Simulation summary

crystal; case; theory; calculated direct band gap [eV]; experiment
monoclinic hafnium oxide; -0.75% equibiaxial strain in (001); GW (G0W0@PBE); 5.756; unstrained HfO2 (monoclinic, P21/c): smallest direct gap = 5.61 eV (powder, 300 K, diffuse reflectance)